Q: What does SevenNet-0 (machine-learned potential) give for Ir2GeSi (space group Fm-3m) (remark: without LO-TO splitting)?
A: The maximum zone-center phonon frequency (no LO-TO splitting) is 124 cm-1.

Task: estimate the PET-OMAD-S (machine-learned potential) result for InGaAl₂N₄ (space group P4̄2m) (remark: without LO-TO splitting).
Answer: maximum zone-center phonon frequency (no LO-TO splitting) 668 cm-1

Task: estimate the PBE+D3(BJ) result for CdCl2-type cadmium dibromide (uniaxial [112̄0] strain of +1.5%) (remark: without LO-TO splitting).
Answer: maximum zone-center phonon frequency (no LO-TO splitting) 158 cm-1

Task: estimate the PET-MAD-S 1.6+D3(BJ) (machine-learned potential) result for GaBP₂ (space group R3m) (remark: without LO-TO splitting).
Answer: maximum zone-center phonon frequency (no LO-TO splitting) 725 cm-1

Task: estimate the MACE-MPA-0 (machine-learned potential) result for barium aluminum tantalate (Ba₂AlTaO₆) (space group Fm3̄m) (remark: without LO-TO splitting).
Answer: maximum zone-center phonon frequency (no LO-TO splitting) 742 cm-1

Task: estimate the DFT-r2SCAN result for hexagonal trisodium phosphide (space group P6₃/mmc) (-1% biaxial strain parallel to (0001)) (remark: without LO-TO splitting).
Answer: maximum zone-center phonon frequency (no LO-TO splitting) 250 cm-1

Task: estimate the DFT-PBEsol result for MoSiC₂ (space group P4̄m2) (remark: without LO-TO splitting).
Answer: maximum zone-center phonon frequency (no LO-TO splitting) 702 cm-1

Task: estimate the r2SCAN+rVV10 result for TlLaBrCl3 (space group Pmc21) (remark: without LO-TO splitting).
Answer: maximum zone-center phonon frequency (no LO-TO splitting) 225 cm-1

Q: What does r2SCAN+rVV10 give for AgScTe₂ (space group R3̄m) (remark: without LO-TO splitting)?
A: The maximum zone-center phonon frequency (no LO-TO splitting) is 226 cm-1.

Q: What does DFT-PBE give for zirconium nickel stannide half-Heusler (remark: without LO-TO splitting)?
A: The maximum zone-center phonon frequency (no LO-TO splitting) is 224 cm-1.

Task: estimate the DFT-r2SCAN result for HfIr3 (space group Pm-3m) (+1.2% biaxial strain in the (001) plane) (remark: without LO-TO splitting).
Answer: maximum zone-center phonon frequency (no LO-TO splitting) 171 cm-1

Task: estimate the PET-OMAD-S (machine-learned potential) result for orthorhombic dicalcium silicide (remark: without LO-TO splitting).
Answer: maximum zone-center phonon frequency (no LO-TO splitting) 263 cm-1

Q: What does DFT-PBEsol give for strontium acetylide-I (remark: without LO-TO splitting)?
A: The maximum zone-center phonon frequency (no LO-TO splitting) is 1875 cm-1.
In experiments on it, the highest zone-centre phonon is 1847 cm⁻¹ (powder, Raman).

Task: estimate the DFT-PBEsol result for BaCd (space group Pm-3m) (remark: without LO-TO splitting).
Answer: maximum zone-center phonon frequency (no LO-TO splitting) 90 cm-1

Q: What does DFT-PBEsol give for SnHgS₂ (space group P4̄m2) (remark: without LO-TO splitting)?
A: The maximum zone-center phonon frequency (no LO-TO splitting) is 244 cm-1.

Task: estimate the DFT-PBEsol result for NiAs-type SnCu (space group P6₃/mmc) (external pressure of 2 GPa) (remark: without LO-TO splitting).
Answer: maximum zone-center phonon frequency (no LO-TO splitting) 248 cm-1

Q: What does DFT-PBE give for rocksalt strontium monosulfide (space group Fm3̄m) (remark: without LO-TO splitting)?
A: The maximum zone-center phonon frequency (no LO-TO splitting) is 173 cm-1.
As measured, it has a zone-centre TO phonon of 185 cm⁻¹.

Q: What does r2SCAN+rVV10 give for Na2CaSnTe4 (space group I-42m) (remark: without LO-TO splitting)?
A: The maximum zone-center phonon frequency (no LO-TO splitting) is 194 cm-1.

Task: estimate the DFT-PBEsol result for GaAlP2 (space group R3m) (remark: without LO-TO splitting).
Answer: maximum zone-center phonon frequency (no LO-TO splitting) 439 cm-1

Task: estimate the DFT-PBEsol result for KNa₂Sb (space group Fm3̄m) (external pressure of 6 GPa) (remark: without LO-TO splitting).
Answer: maximum zone-center phonon frequency (no LO-TO splitting) 191 cm-1

Task: estimate the PET-OMAD-S (machine-learned potential) result for PdAs2 (space group Pa-3) (remark: without LO-TO splitting).
Answer: maximum zone-center phonon frequency (no LO-TO splitting) 258 cm-1

Q: What does DFT-PBEsol give for InAl₂P₂Sb (space group I4̄m2) (remark: without LO-TO splitting)?
A: The maximum zone-center phonon frequency (no LO-TO splitting) is 395 cm-1.

Task: estimate the DFT-PBEsol result for rocksalt zirconium(IV) carbide (external pressure of 6 GPa) (remark: without LO-TO splitting).
Answer: maximum zone-center phonon frequency (no LO-TO splitting) 463 cm-1
When ZrC (Fm-3m) at ambient pressure is measured, the zone-centre TO phonon is 13 THz (zone-centre optical mode, TO and LO not distinguished).

Task: estimate the PET-OMAD-S (machine-learned potential) result for PbF2 (space group Fm-3m) (at 5 GPa) (remark: without LO-TO splitting).
Answer: maximum zone-center phonon frequency (no LO-TO splitting) 268 cm-1
In experiments on PbF2 (Fm-3m) at ambient pressure, the highest zone-centre phonon is 257 cm⁻¹ (300 K, Raman scattering).

Q: What does DFT-PBEsol give for CaCrSe₄ (space group I4₁/amd) (remark: without LO-TO splitting)?
A: The maximum zone-center phonon frequency (no LO-TO splitting) is 409 cm-1.

Q: What does PET-OMAD-S (machine-learned potential) give for D022 titanium trialuminide (space group I4/mmm) (external pressure of 1.5 GPa) (remark: without LO-TO splitting)?
A: The maximum zone-center phonon frequency (no LO-TO splitting) is 343 cm-1.

Task: estimate the DFT-PBEsol result for zinc indium telluride (ZnIn₂Te₄) (space group I4̄) (remark: without LO-TO splitting).
Answer: maximum zone-center phonon frequency (no LO-TO splitting) 182 cm-1
In the lab, it shows a highest zone-centre phonon of 171 cm⁻¹ (far-infrared reflectivity).

Q: What does PET-OMAD-S (machine-learned potential) give for niobium monoarsenide (NbAs) (space group I4₁md) (external pressure of 2.5 GPa) (remark: without LO-TO splitting)?
A: The maximum zone-center phonon frequency (no LO-TO splitting) is 280 cm-1.
Experimentally, NbAs (body-centred tetragonal, non-centrosymmetric (C4v), I41md) at ambient pressure has a highest zone-centre phonon of 275 cm⁻¹ (single crystal, 300 K, Raman spectroscopy).

Q: What does DFT-PBEsol give for AlZrC₂ (space group R3̄m) (remark: without LO-TO splitting)?
A: The maximum zone-center phonon frequency (no LO-TO splitting) is 631 cm-1.

Q: What does SevenNet-l3i5 (machine-learned potential) give for ScNbSi₄ (space group Amm2) (remark: without LO-TO splitting)?
A: The maximum zone-center phonon frequency (no LO-TO splitting) is 375 cm-1.

Task: estimate the PET-OMat-S (machine-learned potential) result for Ti₂ScN (space group P6₃/mmc) (remark: without LO-TO splitting).
Answer: maximum zone-center phonon frequency (no LO-TO splitting) 544 cm-1

Q: What does DFT-r2SCAN give for CsLiPbS₂ (space group I4̄m2) (remark: without LO-TO splitting)?
A: The maximum zone-center phonon frequency (no LO-TO splitting) is 226 cm-1.